Formula	Space group	System	experiment	Functional	Average volume per atom [Å^3/atom]
GdAs	Fm3̄m, no. 225	-	volume 25.08 Å³/atom (diffraction)	PBEsol	24.4
PtNi2Cu2Al5	P4mm	-	-	r²SCAN	12.7
BN	P-6m2	+0.5% uniaxial strain along [0001]	unstrained BN (F-43m): volume 5.91 Å³/atom (diffraction)	vdW-DF-cx	8.6
SrAu4Al	Cmcm	-	-	r²SCAN	20.6